In experiments on PbTe (Fm-3m), the Poisson's ratio is 0.27 (cubic, 293 K, polycrystal average from single-crystal data), the longitudinal speed of sound is 2910 m/s (rock-salt, ultrasonic), the transverse speed of sound is 1600 m/s, or 1.6 km/s (NaCl type) and the Debye temperature is 125 K (cubic, single crystal). At the DFT (LDA) level, B1 PbTe shows a VRH Poisson's ratio of 0.237, a polycrystalline longitudinal elastic wave velocity v_l of 3.231 km/s, a polycrystalline transverse sound velocity of 1.898 km/s and an elastic Debye temperature θ_D of 197.2 K.

Experimentally, Si (Fd-3m) at ambient pressure has a longitudinal speed of sound of 8.43 km/s (approximate, anisotropic). Experimentally, Si (cubic, Fd-3m) at ambient pressure has a Poisson's ratio of 0.28. Experimentally, Si (diamond, Fd-3m) at ambient pressure has a transverse speed of sound of 5.845 km/s (298 K) and a Debye temperature of 647 K (0 K). According to DFT-PBE, Si (at 6 GPa) has a VRH Poisson's ratio of 0.262, a polycrystalline longitudinal elastic wave velocity v_l of 9.078 km/s, a polycrystalline transverse sound velocity of 5.156 km/s and an elastic Debye temperature θ_D of 636.7 K.

Measurements on BaF2 (Fm-3m) find a Poisson's ratio of 0.31 (cubic, 293 K, polycrystal average from single-crystal data), a longitudinal speed of sound of 4.35 km/s (fluorite, polycrystal), a transverse speed of sound of 2.284 km/s (fluorite, 298 K, Hill average, pulse superposition) and a Debye temperature of 282 K (from elastic constants, ultrasonic elastic constants at low temperature). At the DFT-PBEsol level, cubic BaF2 shows a VRH Poisson's ratio of 0.318, a polycrystalline longitudinal elastic wave velocity v_l of 4.385 km/s, a polycrystalline transverse sound velocity of 2.266 km/s and an elastic Debye temperature θ_D of 282.1 K.

At the DFT-PBEsol level, B2 W0.5Mo0.5 shows a VRH Poisson's ratio of 0.297, a polycrystalline longitudinal elastic wave velocity v_l of 5.743 km/s, a polycrystalline transverse sound velocity of 3.087 km/s and an elastic Debye temperature θ_D of 411.7 K.

Measurements on Sn (Fd-3m) find a Debye temperature of 210 K (gray, calorimetric, low-temperature limit). Measurements on Sn (I41/amd) find a longitudinal speed of sound of 3.32 km/s (polycrystal, 295 K) and a transverse speed of sound of 1.7 km/s (isotropic). Measurements on Sn (beta (white tin), I41/amd) find a Poisson's ratio of 0.33. According to DFT-PBEsol, α-Sn [Fd-3m] has a VRH Poisson's ratio of 0.279, a polycrystalline longitudinal elastic wave velocity v_l of 3.530 km/s, a polycrystalline transverse sound velocity of 1.954 km/s and an elastic Debye temperature θ_D of 198.3 K.

At the DFT-PBEsol level, K2S [Fm-3m] shows a VRH Poisson's ratio of 0.286, a polycrystalline longitudinal elastic wave velocity v_l of 4.250 km/s, a polycrystalline transverse sound velocity of 2.326 km/s and an elastic Debye temperature θ_D of 240.8 K.

According to LAK, cubic perovskite PbSnO3 has a VRH Poisson's ratio of 0.268, a polycrystalline longitudinal elastic wave velocity v_l of 5.673 km/s, a polycrystalline transverse sound velocity of 3.194 km/s and an elastic Debye temperature θ_D of 441.4 K.

At the DFT-PBE level, L12 ScGa3 [Pm-3m] shows a VRH Poisson's ratio of 0.285, a polycrystalline longitudinal elastic wave velocity v_l of 4.512 km/s, a polycrystalline transverse sound velocity of 2.475 km/s and an elastic Debye temperature θ_D of 316.1 K.

In the lab, In1 P1 (F-43m) shows a Poisson's ratio of 0.36, a Knoop hardness of 535 kgf/mm² (cubic, 298 K), a longitudinal speed of sound of 4.99 km/s, a transverse speed of sound of 3.1 km/s (zincblende, 300 K) and a Debye temperature of 424 K (sphalerite, 200 K, calorimetric, from heat capacity at the stated temperature). At the DFT-PBEsol level, In1 P1 shows a VRH Poisson's ratio of 0.291, a H_V (empirical estimate) of 4.885 GPa, a polycrystalline longitudinal elastic wave velocity v_l of 4.801 km/s, a polycrystalline transverse sound velocity of 2.605 km/s and an elastic Debye temperature θ_D of 294.4 K.

In the lab, Cl1 Na1 (Fm-3m) shows a Poisson's ratio of 0.25 (cubic, polycrystal, 293 K), a longitudinal speed of sound of 4.6 km/s (halite), a transverse speed of sound of 2.612 km/s (B1 rock salt, 300 K, ultrasonic measurement on single crystals) and a Debye temperature of 280 K (calorimetric, Debye fit near T = 0.3 theta). According to DFT-PBEsol, Cl1 Na1 has a VRH Poisson's ratio of 0.255, a polycrystalline longitudinal elastic wave velocity v_l of 4.620 km/s, a polycrystalline transverse sound velocity of 2.650 km/s and an elastic Debye temperature θ_D of 313.3 K.

Experiment gives PbS (Fm-3m) a Poisson's ratio of 0.28 (rock salt, ultrasonic sound velocity), a longitudinal speed of sound of 3450 m/s (300 K, ultrasonic pulse-echo), a transverse speed of sound of 1840 m/s (cubic, 298 K) and a Debye temperature of 227 K (cubic, single crystal). At the DFT-PBEsol level, galena (PbS) [Fm-3m] (started as Pmmn) shows a VRH Poisson's ratio of 0.268, a polycrystalline longitudinal elastic wave velocity v_l of 3.672 km/s, a polycrystalline transverse sound velocity of 2.069 km/s and an elastic Debye temperature θ_D of 232.4 K.

At the DFT-PBEsol level, rock-salt MgS [Fm-3m] shows a VRH Poisson's ratio of 0.215, a polycrystalline longitudinal elastic wave velocity v_l of 7.498 km/s, a polycrystalline transverse sound velocity of 4.519 km/s and an elastic Debye temperature θ_D of 574.3 K.